First-principles data

r2SCAN meta-GGA predicts that HfSc5Rh4In6 [Amm2] has a volume of 19.7 A^3/atom. r²SCAN+U+rVV10 predicts that FeCl6 [P-1] has a volume of 24.6 A^3/atom. r²SCAN+rVV10 gives Y3TeI7 [P3m1] a volume of 40.6 A^3/atom. r2SCAN meta-GGA predicts that V2ZnTe2O10 [P-1] has a volume of 12.0 A^3/atom. r2SCAN meta-GGA gives LaHfIr2Al [I-4m2] a volume of 20.6 A^3/atom. rev-vdW-DF2 predicts that GeAsSe [C2/m] has a volume of 24.9 A^3/atom. Experimentally, GeAsSe (Pnna) has a volume of 24.94 Å³/atom (diffraction). r²SCAN+U predicts that Co2TlK3F9 [P-3m1] has a volume of 15.5 A^3/atom. GGA-PBEsol gives CdAgCuGeS2Se2 [C2] a volume of 22.4 A^3/atom.